First-principles data

[MACE-MPA-0 (machine-learned potential)] rhombohedral BaTiO3 (space group R3m): arithmetic mean of the Voigt and Reuss shear moduli = 49.02 GPa, polycrystalline Young's modulus (Hill) = 126.9 GPa, elastic constant C11 = 230.6 GPa, elastic constant C12 = 66.80 GPa, elastic constant C13 = 30.62 GPa, elastic constant C33 = 212.8 GPa; vs observed: BaTiO3 (P4mm): Young's modulus 110 GPa (ceramic, poled); BaTiO3 (tetragonal, P4mm): shear modulus 67 GPa (293 K, polycrystal average from single-crystal data)
[PET-OMAD-S (machine-learned potential)] Al3InSb4 (space group P-43m): arithmetic mean of the Voigt and Reuss shear moduli = 26.42 GPa, polycrystalline Young's modulus (Hill) = 67.09 GPa, Γ-point frequency of the computational cell's topmost phonon branch = 315.3 cm⁻¹, AlSb–InSb mixing energy (F-43m endmembers as reference) = 6.775 meV/atom, Hill-averaged Poisson ratio = 0.270, H_V (empirical estimate) = 3.989 GPa
[GGA-PBEsol] Y2InN3 (space group No. 164): arithmetic mean of the Voigt and Reuss shear moduli = 95.13 GPa, polycrystalline Young's modulus (Hill) = 241.0 GPa, elastic constant C11 = 328.0 GPa, elastic constant C12 = 106.3 GPa, elastic constant C13 = 92.68 GPa
[MACE-MPA-0 (machine-learned potential)] VTaB2 (space group P-6m2): arithmetic mean of the Voigt and Reuss shear moduli = 42.54 GPa, polycrystalline Young's modulus (Hill) = 117.7 GPa, elastic constant C11 = 202.8 GPa, elastic constant C12 = 180.2 GPa, elastic constant C13 = 70.11 GPa, elastic constant C33 = 490.0 GPa
[MACE-MPA-0 (machine-learned potential)] Ge3SnSi2N8 (space group No. 6): arithmetic mean of the Voigt and Reuss shear moduli = 66.81 GPa, polycrystalline Young's modulus (Hill) = 176.3 GPa, Γ-point frequency of the computational cell's topmost phonon branch = 924.1 cm⁻¹, Ge3Si3N8–Ge3Sn3N8 mixing energy (Pm endmembers as reference) = 23.67 meV/atom, Hill-averaged Poisson ratio = 0.320, H_V (empirical estimate) = 10.09 GPa
[MACE-MPA-0 (machine-learned potential)] ScInBi2O6 (space group No. 146): arithmetic mean of the Voigt and Reuss shear moduli = 37.13 GPa, polycrystalline Young's modulus (Hill) = 97.06 GPa, elastic constant C11 = 164.0 GPa, elastic constant C12 = 88.02 GPa, elastic constant C13 = 39.85 GPa, elastic constant C33 = 118.3 GPa
[PET-OMat-S (machine-learned potential)] InGaAsSb (space group No. 25): arithmetic mean of the Voigt and Reuss shear moduli = 25.40 GPa, polycrystalline Young's modulus (Hill) = 64.17 GPa
[GFN1-xTB (tight binding)] SnGeSi18 (space group No. 8): arithmetic mean of the Voigt and Reuss shear moduli = 43.24 GPa, polycrystalline Young's modulus (Hill) = 110.2 GPa, Γ-point frequency of the computational cell's topmost phonon branch = 452.5 cm⁻¹, GeSi9–SnSi9 mixing energy (Cm endmembers as reference) = -19.78 meV/atom, Hill-averaged Poisson ratio = 0.274, H_V (empirical estimate) = 6.530 GPa
[GGA-PBEsol] Ga3Sb2As (space group No. 119): arithmetic mean of the Voigt and Reuss shear moduli = 32.92 GPa, polycrystalline Young's modulus (Hill) = 82.57 GPa, elastic constant C11 = 104.0 GPa, elastic constant C12 = 23.66 GPa, elastic constant C13 = 40.28 GPa, elastic constant C33 = 86.64 GPa
[GGA-PBE] CdHgS2 (space group P-4m2): arithmetic mean of the Voigt and Reuss shear moduli = 16.60 GPa, polycrystalline Young's modulus (Hill) = 45.05 GPa, elastic constant C11 = 80.69 GPa, elastic constant C12 = 30.71 GPa, elastic constant C13 = 46.29 GPa
[PET-OMAD-S (machine-learned potential)] Hf3MoN4 (space group No. 187): arithmetic mean of the Voigt and Reuss shear moduli = 130.3 GPa, polycrystalline Young's modulus (Hill) = 336.6 GPa, elastic constant C11 = 447.8 GPa, elastic constant C12 = 176.3 GPa, elastic constant C13 = 181.9 GPa, elastic constant C33 = 446.2 GPa
[GGA-PBEsol] NaLiCl2 (space group P4/mmm): arithmetic mean of the Voigt and Reuss shear moduli = 18.37 GPa, polycrystalline Young's modulus (Hill) = 45.76 GPa, Γ-point frequency of the computational cell's topmost phonon branch = 247.8 cm⁻¹, LiCl–NaCl mixing energy (Fm-3m endmembers as reference) = 39.01 meV/atom, Hill-averaged Poisson ratio = 0.246, longitudinal sound speed in the polycrystalline material = 5.025 km/s
[GGA-PBEsol] MgZnO2 (space group R3m), +2.25% uniaxial strain along [11-20]: arithmetic mean of the Voigt and Reuss shear moduli = 41.79 GPa, polycrystalline Young's modulus (Hill) = 113.2 GPa, energy relative to the unstrained structure = 1.846 meV/atom, σ_uniaxial (tensile > 0) = 2.415 GPa, Hill-averaged Poisson ratio = 0.354
[PET-OMAD-S (machine-learned potential)] NaPt4Sb2 (space group No. 166): arithmetic mean of the Voigt and Reuss shear moduli = 16.00 GPa, polycrystalline Young's modulus (Hill) = 44.35 GPa, elastic constant C11 = 189.6 GPa, elastic constant C12 = 115.6 GPa, elastic constant C13 = 33.04 GPa, elastic constant C33 = 43.13 GPa
[EAM (force field)] TaMo2 (space group No. 139): arithmetic mean of the Voigt and Reuss shear moduli = 100.1 GPa, polycrystalline Young's modulus (Hill) = 263.4 GPa, elastic constant C11 = 360.6 GPa, elastic constant C12 = 176.8 GPa, elastic constant C13 = 174.3 GPa, elastic constant C33 = 371.0 GPa
[GGA-PBEsol] lithium fluoride (space group No. 225), at 10 GPa: arithmetic mean of the Voigt and Reuss shear moduli = 73.82 GPa, polycrystalline Young's modulus (Hill) = 182.4 GPa, elastic constant C11 = 218.5 GPa, elastic constant C12 = 62.83 GPa, elastic constant C44 = 71.25 GPa; vs observed: LiF (Fm-3m) at ambient pressure: Young's modulus 110 GPa, C11 117.7 GPa (single crystal, 298 K), C12 42 GPa (single crystal, 300 K), C44 62.8 GPa (single crystal, 300 K); LiF (rock salt, Fm-3m) at ambient pressure: shear modulus 48.82 GPa (295 K, adiabatic, Hill average from single-crystal constants, ultrasonic pulse)